Computed values

In the lab, InS (orthorhombic, Pnnm) shows a smallest direct gap of 2.58 eV (single crystal, 10 K, optical absorption). Calculations on indium(II) sulfide (InS) in #12 (start: r²SCAN) with G₀W₀@r²SCAN yield a lowest direct QP gap from one-shot GW starting from r2SCAN of 2.28 eV and an energy of the minimum direct gap above Eg in r²SCAN-based G₀W₀ of 0.70 eV.